{"compound": "antiperovskite PbSc3B", "method": "r2SCAN", "calculated density [g/cc]": 5.75, "energy above the convex hull of competing phases [meV/atom]": -39, "cohesive energy Ec [eV atom⁻¹]": 4.85, "electronic DOS g(EF) [per eV per atom]": 0.22}
{"compound": "W2Nb", "space_group": "P-3m1", "method": "PBEsol", "room-temperature resistivity [uOhm cm]": 3.6}
{"compound": "2H-Ag", "system": "(0001)-plane biaxial strain: -0.5%", "method": "r2SCAN", "min. optical phonon freq. at Γ (imag. as negative) [cm^-1]": 66.96}
{"compound": "rock-salt SrSe", "space_group": "Fm-3m", "method": "PBE", "Poisson's ratio (Voigt–Reuss–Hill average)": 0.231, "aggregate compressional wave velocity VP [km s⁻¹]": 4.182, "vt (polycrystal) [km s⁻¹]": 2.475, "ΘD (elastic) [K]": 259.4}
{"compound": "ordered Ga0.5Al0.5Te", "space_group": "R3m", "method": "HSE06 with spin-orbit coupling", "HSE06 valence-band-edge Rashba constant [eV Å]": 0.14, "overall uniaxial spin fraction at the conduction band minimum in HSE06 [%]": 50, "difference between the minimum direct gap and the fundamental gap (HSE06+SOC) [eV]": 0.51, "HSE06-calculated overall uniaxial share of spin polarisation at the valence band edge [%]": 50, "valley splitting energy at the top of the valence band with the HSE06 hybrid functional [meV]": 0.000}
{"compound": "RbNa2AlH6", "space_group": "R3", "method": "PBEsol", "calculated density [g/cc]": 2.15}
{"compound": "SnSO4", "space_group": "P2_1/m", "method": "r2SCAN+rVV10", "static dielectric constant κ": 18.8}
{"compound": "Zn3KSb2As", "space_group": "P4/nmm", "method": "r2SCAN+rVV10", "calculated density [g/cc]": 5.26, "energy above the convex hull of competing phases [meV/atom]": 110, "cohesive energy Ec [eV atom⁻¹]": 2.28, "electronic DOS g(EF) [per eV per atom]": 0.26}
{"compound": "OsCaCs2H6", "space_group": "Fm-3m", "method": "r2SCAN+rVV10", "ΔHf [eV atom⁻¹]": -0.23}
{"compound": "Co8Ba8O23", "space_group": "P1", "method": "r2SCAN+U", "maximum local magnetic moment [μB]": 2.89, "magnetization [T]": 0.00, "ferromagnetic stabilization energy relative to the lowest competing magnetic order [meV per magnetic atom]": -29}
{"compound": "NaIn2", "space_group": "P63/mmc", "method": "PET-MAD-S 1.6 (machine-learned potential)", "ΔHf [eV atom⁻¹]": -0.25}
{"compound": "WMo2", "space_group": "I4/mmm", "method": "PBEsol", "bulk modulus K [GPa]": 296}
{"compound": "NiB", "space_group": "Cmcm", "method": "PBEsol", "cell length a [Å]": 2.892, "lattice constant b [Å]": 7.306, "lattice parameter c [Å]": 2.968, "calculated density [g/cc]": 7.361, "average nearest-neighbor distance [Å]": 1.935, "shortest B–neighbor distance in the first coordination shell [Å]": 1.787, "expt.": "a = 2.93 Å (oC8, on the paper's own axes), density = 7.13 g/cm³ (CrB type)"}
{"compound": "SnLi2", "space_group": "I4/mmm", "method": "r2SCAN", "ΔHf [eV atom⁻¹]": -0.39}
{"compound": "fcc Ir", "space_group": "Fm-3m", "system": "+4.5% shear strain between [001] and [110]", "method": "PBEsol", "total EPC strength λ": 0.426, "electron mean free path λ (300 K) [nm]": 8.513, "expt.": "unstrained Ir (fcc, Fm-3m): electron–phonon coupling constant = 0.35"}
{"compound": "GaZnIrNi", "space_group": "R-3m", "method": "r2SCAN", "volume [Å³ per atom]": 12.9}
{"compound": "NbC", "space_group": "Immm", "method": "PBEsol", "DOS near EF (about ±0.4 eV) [states/eV per atom]": 0.368}
{"compound": "YRbS2", "space_group": "R-3m", "system": "ε_biax = +1.6% in the (0001) plane, all other strains zero", "method": "PBEsol", "average nearest-neighbor distance [Å]": 2.903, "shortest S–neighbor distance in the first coordination shell [Å]": 2.765, "longest S bond length in the first coordination shell [Å]": 2.765}
{"compound": "NiV3Sb4", "space_group": "Pma2", "method": "r2SCAN", "calculated density [g/cc]": 7.25, "cohesive energy Ec [eV atom⁻¹]": 3.84, "electronic DOS g(EF) [per eV per atom]": 0.255}
{"compound": "AlGe2Se", "space_group": "P-3m1", "method": "optB86b-vdW", "magnetization M [μB per atom]": 0.00}
{"compound": "Au3K2Ge5", "space_group": "Ibam", "method": "PBE", "volume [Å³ per atom]": 22.8}
{"compound": "GaLiO2", "space_group": "P3m1", "method": "PBEsol", "volume [Å³ per atom]": 10.8, "expt.": "GaLiO2 (Pna21): volume = 10.75 Å³/atom (diffraction)"}
{"compound": "rock-salt NaCl", "space_group": "Fm-3m", "system": "pressurized to 4 GPa", "method": "revPBE", "harmonic average of the effective mass of holes over crystal directions [m₀]": 1.194}
{"compound": "HgCd3Se2I4", "space_group": "Pm", "method": "HSE06", "magnetization M [μB per atom]": 0.00}